Mg2CoZn2Hg (space group C2/m), on the lattice of Mg2CoZn2Cu | r2SCAN meta-GGA | lowest optical phonon at the zone centre (negative if imaginary): 36.24 cm⁻¹
Au₃AlSn (space group C2/m, no. 12) | r2SCAN meta-GGA | states at Fermi level with spin-orbit coupling: 0.36 per eV per atom
Ag3Bi3GeS8 (space group R-3m) | r2SCAN meta-GGA | electron density of states mass: 1.1 m_e | effective density of conduction states at 300 K: 2.8e+19 per cm³ | distance to the next conduction band: 0.45 eV | hole mass: 0.36 m_e | hole density of states mass: 1.2 m_e | effective density of valence states at 300 K: 3.1e+19 per cm³
beta-gallium oxide, hafnium-silicon pair (HfGa–SiGa) | r2SCAN meta-GGA | lowest energy found relative to the nearest pair (charge +2, 4.47 Å apart): 0.04 eV
Y4BiAs2 (space group Cmcm) | r2SCAN+rVV10 | states at Fermi level with spin-orbit coupling: 0.51 per eV per atom
AgCu₂Sn₄ (space group C2/m, no. 12), using the NiCu₂Sn₄ cell parameters | PET-OMat-S (machine-learned potential) | bulk modulus: 104 GPa
Th2NiP2 (space group P63/mmc) | r2SCAN meta-GGA | volume: 20.9 Å³ per atom
ordered Ba₀.₅Sr₀.₂₅Ca₀.₂₅ (space group F4̄3m, no. 216) | r2SCAN meta-GGA (remark: doubtful) | resistivity at 300 K: 67.4 μΩ cm
C₁₀H₁₉NO (space group P2₁, no. 4) | r2SCAN+rVV10 | elastic constant (C11): 35.2 GPa | elastic constant (C12): 4.9 GPa | elastic constant (C13): 8.8 GPa | elastic constant (C22): 18.9 GPa | elastic constant (C23): 9.7 GPa | elastic constant (C33): 15.3 GPa
Sr₂ZnTeO₆ (space group C2/m, no. 12) | GW (G₀W₀@r2SCAN) | theoretical band gap: 4.11 eV [experimental value: band gap 4.14 eV (powder, 298 K, diffuse reflectance)]
MoBr₆ (space group R3̄, no. 148) | HSE06 hybrid DFT | theoretical band gap: 0.78 eV
Cs₂RbUBr₈ (space group P2/m, no. 10) | r2SCAN+rVV10 | nearest neighbours (U–Br): 2.67 Å | nearest neighbours (Cs–Br): 3.41 Å | nearest neighbours (Rb–Br): 3.56 Å
La₅O₄(TeO₃)₂Cl₃ (space group C2/m, no. 12) | r2SCAN meta-GGA | field gradient Vzz (Te): -48.7 ×10²¹ V/m² | field gradient's asymmetry (Te): 0.14
MgZnTeSe (space group R3m, no. 160), chromium substituting for magnesium (CrMg), optimal growth conditions for forming the defect | r2SCAN+rVV10 with HSE06 band edges | formation energy with Fermi level at valence band top (charge +2): 1.25 eV | formation energy with Fermi level at valence band top (charge +1): 0.51 eV | formation energy with Fermi level at valence band top (charge 0): 0.78 eV | formation energy with Fermi level at valence band top (charge -1): 2.30 eV
Ag6CrSiO8 (space group I41/amd), at 300 K | r2SCAN meta-GGA | cubic forces at classical thermal displacements percent of harmonic: 17 | tunnelling percent of conductivity: 37
monoclinic zirconia (space group P2₁/c, no. 14), lanthanum-vacancy pair (LaZr–VO) | r2SCAN meta-GGA | lowest energy found relative to the nearest pair (charge +1, 3.61 Å apart): 0.64 eV | lowest energy found relative to the nearest pair (charge +1, 3.75 Å apart): 0.92 eV | lowest energy found relative to the nearest pair (charge +1, 3.96 Å apart): 0.75 eV | lowest energy found relative to the nearest pair (charge +1, 4.31 Å apart): 0.90 eV | lowest energy found relative to the nearest pair (charge +1, 4.57 Å apart): 0.84 eV | lowest energy found relative to the nearest pair (charge +1, 4.81 Å apart): 0.77 eV
Ni₃HgGa₂ (space group P4/mmm, no. 123) | SevenNet-0 (machine-learned potential) | elastic constant C11: 116.5 GPa | elastic constant C12: 128.5 GPa | elastic constant C13: 111.9 GPa | elastic constant C33: 133.2 GPa | elastic constant C44: 30.11 GPa | highest zone-centre vibration of the computed cell: 207.3 cm⁻¹
barium metatantalate (BaTa₂O₆) (space group Pbam, no. 55) | r2SCAN meta-GGA | strongest Raman line: 57 cm-1 | strongest Raman line percent of area: 20 | strongest Raman line efficiency: 300 ×10⁻⁹ per cm per sr | total Raman efficiency: 1500 ×10⁻⁹ per cm per sr | mean electronic permittivity: 4.51
Ag₃FeF₈ (space group P1, no. 1) | r2SCAN+U | energy above hull: 71 meV/atom | density: 4.47 g/cm³
Ba₂Mg₃Ag₂ (space group C2/m, no. 12) | r2SCAN meta-GGA | plasma frequency: 3.42 eV | rms Fermi velocity: 4.53 ×10⁵ m/s | resistivity times mean free path: 21.7 ×10⁻¹⁶ Ω m² | lowest plasma frequency: 2.71 eV | highest plasma frequency: 4.24 eV | resistivity times mean free path along best axis: 15.6 ×10⁻¹⁶ Ω m²
Fr₂KGdCl₆ (space group Fm3̄m, no. 225), 155Gd Mössbauer parameters | r2SCAN+rVV10 | isomer shift against a source in SmPd3 (Gd): 0.50 mm/s | quadrupole coupling (Gd): 0.00 mm/s
CsGdP₄O₁₂ (space group P2₁/c, no. 14), 600 K | r2SCAN meta-GGA | lattice thermal conductivity (a): 0.78 W/(m K) | lattice thermal conductivity (b): 0.87 W/(m K) | lattice thermal conductivity (c): 1.1 W/(m K)
coloradoite (mercury telluride) | vdW-DF3-opt1 | volume: 35.3 Å³ per atom [experimental value: volume 33.85 Å³/atom (diffraction)]
PdNb₂Te₄Se₂ (space group Cm, no. 8) | PET-OMat-S (machine-learned potential) (remark: doubtful: it includes the strain energy of another functional's geometry) | energy of formation: -0.51 eV per atom
Ti₅Si₂As₂ (space group Cmce, no. 64) | r2SCAN meta-GGA | reflectance (450 nm): 44 % | reflectance (550 nm): 43 % | reflectance (633 nm): 46 % | reflectance (650 nm): 47 %
CdZnTeSe (space group I2₁2₁2₁, no. 24), 300 K | r2SCAN+rVV10 | lattice thermal conductivity (a): 4.5 W/(m K) | lattice thermal conductivity (b): 4.4 W/(m K) | lattice thermal conductivity (c): 3.7 W/(m K)
ordered InP₀.₅As₀.₅ (space group P4̄m2, no. 115) | GGA-PBEsol | transverse speed of sound in a polycrystal: 2.364 km/s | elastic Debye temperature: 262.5 K
bixbyite In2O3 (space group Ia-3), C on O's site next to Ge on In's site | HSE06 hybrid DFT | binding energy (positive if they attract) (C_O(+2) + Ge_In(+1) → C_O–Ge_In(+3)): 1.00 eV
Y4AsSe3 (space group Cmmm), neutral Se vacancy (site 2 of 2), 32-atom cell, from the pure elements | PET-OMat-S (machine-learned potential) | defect formation energy: 3.87 eV
ScPtSi (space group Pnma, no. 62) | r2SCAN meta-GGA | energy of formation: -1.27 eV per atom
Ni(N2H5)2(SO4)2 (space group P-1) | r2SCAN+U+rVV10 | elastic constant (C44): 9.6 GPa | elastic constant (C55): 18.7 GPa | elastic constant (C66): 35.3 GPa | elastic constant (C14): 1.9 GPa | elastic constant (C15): 5.4 GPa | elastic constant (C16): -4.2 GPa
KAlSiS4 (space group I-4) | r2SCAN+rVV10 | rms displacement at 298 K (K, c): 0.200 Å | rms displacement at 298 K (K, perpendicular to c): 0.147 Å | rms displacement at 298 K (Al, c): 0.129 Å | rms displacement at 298 K (Al, perpendicular to c): 0.111 Å | rms displacement at 298 K (Si, c): 0.128 Å | rms displacement at 298 K (Si, perpendicular to c): 0.114 Å